Calculated properties

formula & space group & system & functional & remark & result & measured \\
\hline
Na$_2$BiO$_2$Cl & No. 13 & - & HSE06+D3 & - & calculated band gap 2.6 eV & - \\
GaInAs2 at −1.5% strain & - & - & VASP (mBJ) & - & log10 of the direct electron Auger coefficient Cn -29.77 cm⁶/s; log10 of the direct hole Auger coefficient Cp -28.06 cm⁶/s; height of the lowest X or L valley 0.474 eV & - \\
YAlO$_3$ & No. 167 & - & G0W0 from r2SCAN (with r2SCAN's spin-orbit coupling added) & - & calculated least direct gap by G0W0 with spin-orbit coupling 7.76 eV; calculated excess of the least direct gap over the band gap by G0W0 with spin-orbit coupling 0.04 eV & - \\
LiBeH$_2$ & No. 123 & - & r2SCAN meta-GGA & - & formation energy 0.0 eV/atom & - \\
delafossite CuGaO$_2$ & No. 166 & +1.2% biaxial strain in the (0001) plane & DFT (PBEsol) & - & lowest optical phonon at the zone centre (negative if imaginary) 131.5 cm⁻¹; mean lattice thermal conductivity at 300 K 24.14 W/(m K); lattice thermal conductivity across the c axis at 300 K 17.78 W/(m K) & - \\
Zn$_4$SeTe$_3$ & No. 115 & - & mBJ & - & calculated smallest direct gap 2.360 eV & - \\
BiSc$_3$SeTe$_5$ & No. 8 & sheet, 1 layer & PBE+D3(BJ) & - & cleavage energy 0.5 J/m2 & - \\
MnBr & No. 12 & - & r2SCAN+U & - & density 4.14 g/cm³; energy above competing phases 288 meV/atom & - \\
CuAl2-type AgIn$_2$ & - & - & DFT (PBE) & - & formation energy 0.0 eV/atom & - \\
LaAlGeI$_2$ & No. 160 & - & HSE06 hybrid DFT & - & calculated band gap 1.7 eV & - \\
Y$_5$U$_2$O$_{12}$ & No. 1 & - & r2SCAN+U & - & volume 14 Å³/atom & - \\
BaAg$_2$ZrSe$_4$ & No. 3 & - & r2SCAN meta-GGA & - & net magnetic moment 0.0 μB/atom & - \\
RbNa$_3$TiS$_4$ & No. 160 & - & r2SCAN meta-GGA & - & electronic permittivity by r2SCAN 2.91 & - \\
YAlGe & No. 63 & - & r2SCAN meta-GGA & - & formation energy -0.7 eV/atom & - \\
Cr$_3$O$_2$F$_4$ & No. 92 & - & r2SCAN+rVV10 & - & density 4.43 g/cm³; energy above competing phases 107 meV/atom; cohesive energy 4.95 eV/atom; states at Fermi level 0.39 per eV per atom & - \\
perovskite NaSbO$_3$ & No. 62 & started as Pnma & HSE03 & - & calculated band gap 2.7 eV & NaSbO3 (ilmenite, R-3): band gap = 3.6 eV \\
AuIn$_2$ & No. 225 & -3% biaxial strain in the (001) plane, other dimensions held & PBEsol+D3(BJ) & doubtful & energy relative to the unstrained cell 27.34 meV/atom & - \\
D022 TiAl$_3$ & - & at 3 GPa & DFT (PBEsol) & - & change in volume -2.523 % & - \\
Ir$_2$BeB$_2$ & No. 139 & - & r2SCAN meta-GGA & - & volume 11 Å³/atom & - \\
Na3La3Sn2S8 & R3m & - & r2SCAN meta-GGA & - & mean electron effective mass 0.51 m_e & - \\
RbClO$_4$ & No. 141 & - & r2SCAN meta-GGA & - & density 3.13 g/cm³; energy above competing phases 27 meV/atom; cohesive energy 2.97 eV/atom & RbClO4 (Pnma): density = 3.01 g/cm³ \\
Th$_3$Al$_3$Si & No. 44 & - & DFT (PBEsol) & - & formation energy -0.4 eV/atom & - \\
Rb$_2$PbF$_6$ & No. 159 & - & r2SCAN, of the electrons alone, at long wavelengths & - & refractive index 1.480; birefringence 0.018 & - \\
rhombohedral lanthanum chromium oxide & - & - & r2SCAN+U & - & calculated band gap 3.0 eV & LaCrO3 (Pnma): band gap = 3.21 eV (powder) \\
LiNiO$_2$ & No. 14 & - & HSE06 hybrid DFT & - & calculated least direct gap 2.43 eV; density 4.94 g/cm³ & LiNiO2 (R-3m): band gap = 0.4 eV (powder); LiNiO2 (rhombohedral CsCl2I type, R-3m): density = 4.81 g/cm³ \\
ZnSi5P4 & I4/m & - & DFT (PBEsol) & - & net magnetic moment 0.0 μB/atom & - \\
S$_2$O$_7$I$_3$Cl$_3$ & No. 1 & - & HSE06 hybrid DFT & - & calculated least direct gap 2.73 eV & - \\
Mn$_2$OsSi & No. 216 & - & r2SCAN meta-GGA & - & formation energy -0.3 eV/atom & - \\
Tl$_4$Bi$_3$Cu$_3$O$_8$ & No. 1 & - & r2SCAN+rVV10 & - & density 8.75 g/cm³; energy above competing phases 121 meV/atom; cohesive energy 3.72 eV/atom & - \\
TiTaC2 & R-3m & - & r2SCAN meta-GGA & - & formation energy -1.0 eV/atom & - \\
K$_2$MoO$_4$ & No. 12 & - & r2SCAN meta-GGA & - & volume 18 Å³/atom & volume = 18.21 Å³/atom (diffraction) \\
MnV2O4 & Fd-3m & - & r2SCAN+U & - & largest atomic moment 4.01 μB; magnetisation 0.15 T; lead of parallel spins over the best other order -28 meV per magnetic atom & ordered moment = 4.2 μB (for Mn, roughly, at 5 K, by neutron diffraction, on a powder), saturation moment per atom = 0.3 μB (spinel) \\